Cu3SbSe4 (I-42m, Z = 2, 298 K) by measurement -> cell volume 359.8 Å³, or 22.49 Å³ per atom
SrC6O12N8H10 (C2/c, 148 atoms per cell, 296 K, diffraction) by measurement -> cell volume 1528 Å³, or 10.32 Å³ per atom
CsGdSiS4 (P212121, 28 atoms per cell, diffraction) by measurement -> cell volume 756.1 Å³, or 27.00 Å³ per atom
CdAs2 (I4122, 12 atoms per cell) by measurement -> cell volume 296 Å³, or 24.66 Å³ per atom
BiRh (P63/mmc, 4 atoms per cell, 295 K, powder X-ray diffraction) by measurement -> cell volume 82.18 Å³, or 20.54 Å³ per atom
KVBP2HO9 (P-1, Z = 2, 295 K, diffraction) by measurement -> cell volume 341.7 Å³, or 11.39 Å³ per atom
MgIn2O4 (spinel, Fd-3m, 56 atoms per cell) by measurement -> cell volume 683.8 Å³, or 12.21 Å³ per atom
InP (cubic, F-43m, 8 atoms per cell) by measurement -> cell volume 202.2 Å³, or 25.27 Å³ per atom
C4H4NO2 (P-1, 44 atoms per cell, 298 K, diffraction) by measurement -> cell volume 434 Å³, or 9.86 Å³ per atom
Cr (Fm-3m, 4 atoms per cell, diffraction) by measurement -> cell volume 49.84 Å³, or 12.46 Å³ per atom
GaFe3 (Pm-3m, 4 atoms per cell, diffraction) by measurement -> cell volume 49.8 Å³, or 12.45 Å³ per atom
La4Rh3 (I-43d, Z = 4, diffraction) by measurement -> cell volume 719.6 Å³, or 25.70 Å³ per atom
Cu3CoC6N6 (trigonal Ag3[Co(CN)6] type, P-31m, 16 atoms per cell, 300 K, synchrotron powder XRD) by measurement -> cell volume 277.3 Å³, or 17.33 Å³ per atom
Ba3(AsO4)2 (trigonal, R-3m, hexagonal axes, Z = 3) by measurement -> cell volume 612.2 Å³, or 15.70 Å³ per atom
LaRhSi3 (BaNiSn3-type tetragonal, I4mm, Z = 2, 300 K, powder X-ray diffraction) by measurement -> cell volume 179.3 Å³, or 17.93 Å³ per atom
Tb2O3 (C-type (cubic Mn2O3 type), Ia-3, Z = 16) by measurement -> cell volume 1222 Å³, or 15.27 Å³ per atom
H6C3SNO2 (P212121, 104 atoms per cell, 150 K, diffraction) by measurement -> cell volume 950.1 Å³, or 9.14 Å³ per atom
C2H5N4Cl (P21/c, 48 atoms per cell, 293 K, diffraction) by measurement -> cell volume 550.9 Å³, or 11.48 Å³ per atom
Na3GdC3O9 (Ama2, 64 atoms per cell, 293 K, diffraction) by measurement -> cell volume 776.8 Å³, or 12.14 Å³ per atom
Cd3AsCl3 (Pnma, 28 atoms per cell, diffraction) by measurement -> cell volume 754.2 Å³, or 26.94 Å³ per atom
ThPt4Ge12 (filled skutterudite, Im-3, 34 atoms per cell) by measurement -> cell volume 634.4 Å³, or 18.66 Å³ per atom
C6H6O4N3 (P21/c, Z = 4, 293 K, diffraction) by measurement -> cell volume 749.5 Å³, or 9.86 Å³ per atom
Tb2O2Bi (ThCr2Si2 type, I4/mmm, Z = 2, nominal starting composition Tb2O1.6Bi1.4, powder XRD Rietveld) by measurement -> cell volume 202.7 Å³, or 20.27 Å³ per atom
Pr2Ru3Ge5 (P4/mnc, 40 atoms per cell, single crystal, 298 K, single-crystal XRD) by measurement -> cell volume 710.8 Å³, or 17.77 Å³ per atom
(NH4)2ReF6 (trigonal, P-3m1, Z = 1) by measurement -> cell volume 151.7 Å³, or 8.92 Å³ per atom
LaS (NaCl type, Fm-3m, 8 atoms per cell) by measurement -> cell volume 201.2 Å³, or 25.15 Å³ per atom
MgAg (Pm-3m, 2 atoms per cell, 295 K) by measurement -> cell volume 36.38 Å³, or 18.19 Å³ per atom
GdTiGe (P4/nmm, Z = 2, diffraction) by measurement -> cell volume 127.9 Å³, or 21.32 Å³ per atom
Lu2Ge2O7 (P41212, Z = 4, diffraction) by measurement -> cell volume 553.1 Å³, or 12.57 Å³ per atom
KCaCO3F (P-6m2, 7 atoms per cell) by measurement -> cell volume 100.2 Å³, or 14.32 Å³ per atom
TlBa2CaCu2O7 (P4/mmm, 13 atoms per cell, some Tl on Ca site) by measurement -> cell volume 189.7 Å³, or 14.59 Å³ per atom
Li4BH10N3 (I213, 144 atoms per cell, 293 K, diffraction) by measurement -> cell volume 1216 Å³, or 8.44 Å³ per atom